Simulation summary

1T-SnS<sub>2</sub> | PBEsol on HSE06 bands + spin-orbit coupling | μ<sub>n</sub> (directional avg., T = 300 K) 54.64 cm²/(V s) | electron mobility in the ab plane at 300 K 64.48 cm²/(V s) | c-axis electron mobility at 300 K 34.95 cm²/(V s); vs experimental value: electron mobility = 51.5 cm²/(V s) (295 K, Hall mobility, highest value in a review's table), electron mobility = 50 cm²/(V s) (single crystal), electron mobility = 46 cm²/(V s) (single crystal, 298 K, n-type, vapor transport, annealed 500 C in <1 atm sulfur)
Sn<sub>4</sub>PtIr (P4/mmm, #123), biaxial ε<sub>∥</sub> = +0.8%, (001) plane | DFT (PBEsol) | calculated bandgap energy 0.0 eV
C<sub>8</sub>H<sub>14</sub>N<sub>2</sub>O<sub>7</sub> (P-1, #2) | r2SCAN+rVV10 | energy separation ΔE to the next valence band 0.24 eV
Hf<sub>3</sub>ThN<sub>5</sub> (Cmcm, #63) | DFT (r2SCAN) | V/N 13 A^3/atom
Ti3C2N (Immm) | DFT (r2SCAN) | titanium 3d density of states at the Fermi energy per eV per titanium atom 0.38 | carbon 2p density of states at the Fermi energy per eV per carbon atom 0.11 | nitrogen 2p density of states at the Fermi energy per eV per nitrogen atom 0.098
Sc<sub>4</sub>SbAsS<sub>2</sub> (R-3m, #166), periodic 1/1 multilayer | PET-OMat-S (machine-learned potential) | incompressibility 82 GPa
AgKO<sub>2</sub> (Pmmm, #47) | DFT (r2SCAN) | closest Ag–O contact distance 2.01 Å | closest K–O contact distance 2.82 Å
Zn<sub>2</sub>CeCsBr<sub>8</sub> (R-3, #148) | r2SCAN+U | VBM offset between the two spin channels 0.30 eV | absolute difference between majority- and minority-spin CBM energies 0.85 eV
TeSe (P1, #1) | HSE06 + spin-orbit coupling | undoped Seebeck coefficient along the best-conducting direction at 900 K 163 μV/K | Seebeck coefficient α without doping (second most conductive axis, T = 600 K) -92 μV/K | Seebeck coefficient α without doping (third most conductive axis, T = 600 K) -160 μV/K
Eu2ZnCoO2Se2 (P3m1) | DFT (r2SCAN) | E<sub>form</sub> -1.9 eV per atom
chalcopyrite ZnSiAs<sub>2</sub> | DFT (r2SCAN) (remark: signs depend on the cell's orientation) | r<sub>63</sub> -2.62 pm/V | r<sub>41</sub> -2.51 pm/V
delafossite InCuO<sub>2</sub> | DFT (r2SCAN) | ρ 6.39 g/cm^3 | energy relative to the most stable decomposition products 21 meV/atom | cohesive energy per atom 4.31 eV per atom
4H-SiC, B<sub>C</sub>-P<sub>Si</sub> | hybrid DFT (HSE06) | E<sub>b</sub> ((B<sub>C</sub>-P<sub>Si</sub>)<sup>+</sup> from B<sub>C</sub><sup>0</sup> + P<sub>Si</sub><sup>+</sup>, isolated defects minus complex) 0.73 eV | E<sub>b</sub> ((B<sub>C</sub>-P<sub>Si</sub>)<sup>0</sup> from B<sub>C</sub><sup>-</sup> + P<sub>Si</sub><sup>+</sup>, isolated defects minus complex) 1.21 eV
Fe<sub>4</sub>ZrB<sub>4</sub> (P4<sub>2</sub>/nmc, #137) | DFT (r2SCAN) | zirconium 4d density of states at the Fermi energy per eV per zirconium atom 0.15 | iron 3d density of states at the Fermi energy per eV per iron atom 0.56 | boron 2p density of states at the Fermi energy per eV per boron atom 0.064
InCuSiTe<sub>4</sub> (I-4, #82), hole transport | HSE06 + spin-orbit coupling | peak thermoelectric power factor per relaxation time at 300 K 7.9 ×10¹⁰ W/(m K² s) | peak thermoelectric power factor per relaxation time at 600 K 26 ×10¹⁰ W/(m K² s) | peak thermoelectric power factor per relaxation time at 900 K 43 ×10¹⁰ W/(m K² s)
NbSnBaN<sub>3</sub> (P2<sub>1</sub>/c, #14) | DFT (r2SCAN) | V/N 17 A^3/atom